Simulation summary

Measurements on unstrained AlAs (F-43m) find a hole mobility of 100 cm²/(V s) (approximate). Measurements on unstrained AlAs (cubic, F-43m) find an electron mobility of 180 cm²/(V s) (300 K). When AlAs (under uniaxial strain of -0.5% in the [111] direction) is calculated with PBEsol on HSE06 bands with spin–orbit coupling, the electron mobility (directional average, 300 K) is 460.3 cm2/V·s, the μ$_{e}$ along the stress axis at room temperature is 438.2 cm2/V·s, the μ$_{n}$ (⊥ stress, avg., 300 K) is 471.3 cm2/V·s, the Tr(μ$_{h}$)/3 at room temperature is 224.9 cm2/V·s, the hole mobility along the stress direction at room temperature is 377.9 cm2/V·s and the mean transverse hole mobility μ$_{h}$ (⊥ loading axis, T = 300 K) is 148.5 cm2/V·s.
In the lab, B (R-3m) shows a volume of 7.32 Å³/atom (diffraction). When alpha-B [R-3m] is calculated with optB86b-vdW, the V/N is 7 Å³ per atom.
We ran GFN1-xTB (tight binding) on omega-Ti (-0.5% (0001) biaxial strain) and found that its lowest ω$_{opt}$(Γ) (< 0 if imaginary) is -52.70 cm⁻¹.
When CaCdIn4Sn2 [P4/mmm] is calculated with r2SCAN, the solar absorptivity of a planar surface is 16 %, the −ε′/ε″ (532 nm) is 1.74, the R at 532 nm is 83 %, the daylight transmittance at a film thickness of 10 nm is 14 % and the variation of reflectance R with polarisation at 532 nm is 6 points.
In the lab, TlCl (Pm-3m) shows a band gap of 3.22 eV (indirect). We ran GW (G0W0@PBE) on TlCl [Fm-3m] and found that its computed energy band gap is 4.0 eV.
When Sn$_{2}$SiSe$_{4}$ [Pc] is calculated with r2SCAN, the computed energy band gap is 1.3 eV.
In experiments on ZnSe (F-43m), the C44 is 44.05 GPa (single crystal), the Poisson's ratio is 0.28 (zinc blende), the longitudinal speed of sound is 4.27 km/s (298 K), the transverse speed of sound is 2.46 km/s and the Debye temperature is 273 K. When ZnSe is calculated with PBEsol, the elastic tensor component C$_{44}$ is 39.52 GPa, the polycrystalline Poisson's ratio ν (Hill average) is 0.307, the longitudinal wave velocity of the polycrystalline aggregate is 4.400 km/s, the transverse sound velocity v$_{t}$ of the polycrystalline aggregate is 2.321 km/s and the elastic Debye temperature θ$_{D}$ is 273.9 K.
We ran PBEsol on AlPd$_{2}$Sc [Fm$\bar{3}$m] (cell parameters taken from ScPd$_{2}$Sn) and found that its lowest ω$_{opt}$(Γ) (< 0 if imaginary) is 68.46 cm⁻¹.
When Ga$_{2}$NiMg [Cmcm] is calculated with r2SCAN, the shear modulus G is 45 GPa and the Young's modulus is 116 GPa.
We ran LDA on TlLiSe [P4/nmm] (remark: without LO-TO splitting) and found that its top zone-centre optical mode is 383 cm⁻¹.
When KIF$_{6}$ [R$\bar{3}$] is calculated with vdW-DF3-opt2, the V/N is 15 Å³ per atom.
When the (100) surface of Ga3PAsSb [Imm2] (8.2 Å film) is calculated with PBE, the average nearest-neighbor distance is 2.460 Å, the slab thickness between the outermost nuclei is 6.771 Å and the minimum nearest-neighbour distance is 2.359 Å.
Experiment gives HgAg2I4 (P-42m) a = 6.34, c = 6.34 Å (diffraction). Experiment gives HgAg2I4 (I-4) a density of 6.02 g/cm³. When HgAg$_{2}$I$_{4}$ [P$\bar{4}$2m] is calculated with r2SCAN, the unit-cell parameter a is 6.493 Å, the lattice constant c is 6.374 Å, the calculated density is 5.709 g/cm³ and the average nearest-neighbor distance is 2.841 Å.
When FeMnCs$_{2}$Cl$_{6}$ [P$\bar{3}$m1] is calculated with r²SCAN+rVV10, the calculated density is 3.65 g/cm³, the decomposition energy ΔE$_{d}$ (compound minus competing phases) is -7 meV per atom and the cohesive energy is 3.66 eV/atom.
When RbBr3 [P2/m] is calculated with r²SCAN, of the electrons alone, at long wavelengths, the birefringence is 2.578 and the refraction index is 2.647.
We ran r²SCAN+rVV10 on InNaCl$_{2}$ [R$\bar{3}$m] and found that its calculated density is 3.34 g/cm³, its decomposition energy ΔE$_{d}$ (compound minus competing phases) is 60 meV per atom and its cohesive energy is 3.12 eV/atom.
When unstrained GeO2 (rutile, P42/mnm) is measured, the band gap is 4.68 eV. We ran r2SCAN on rutile GeO$_{2}$ (+1.5% (001) biaxial strain) and found that its computed energy band gap is 2.1 eV.
We ran r²SCAN+rVV10 on PbSc$_{2}$Te [P$\bar{6}$m2] and found that its calculated density is 6.69 g/cm³, its decomposition energy ΔE$_{d}$ (compound minus competing phases) is 36 meV per atom, its cohesive energy is 4.45 eV/atom and its density of states at the Fermi level is 0.33 per eV per atom.
We ran r²SCAN+rVV10 on Cl$_{2}$O$_{6}$ [P1] and found that its enthalpy of formation is 0.1 eV/atom.
When Na3YBr6 [C2/m] is calculated with PBE, the computed minimum direct energy gap is 4.19 eV.
We ran r²SCAN+rVV10 on CdBiO$_{2}$Cl [Amm2] and found that its calculated density is 6.88 g/cm³ and its cohesive energy is 3.56 eV/atom.
We ran PBEsol on Ni$_{2}$Ti$_{3}$ [P$\bar{3}$m1] (cell parameters taken from Al$_{3}$Ni$_{2}$) and found that its average nearest-neighbor distance is 2.416 Å and its average Ti-site bond length (first coordination sphere) is 2.605 Å.
When LuCBr [C2/m] is calculated with r²SCAN+rVV10, the sliding barrier ΔE$_{slide}$ is 0.89 meV/Å^2 and the barrier height for layer gliding (at the higher-barrier gap where there are two) is 0.89 meV/Å^2.
We ran r2SCAN on BeCsF$_{3}$ [Pm$\bar{3}$m] and found that its enthalpy of formation is -2.7 eV/atom.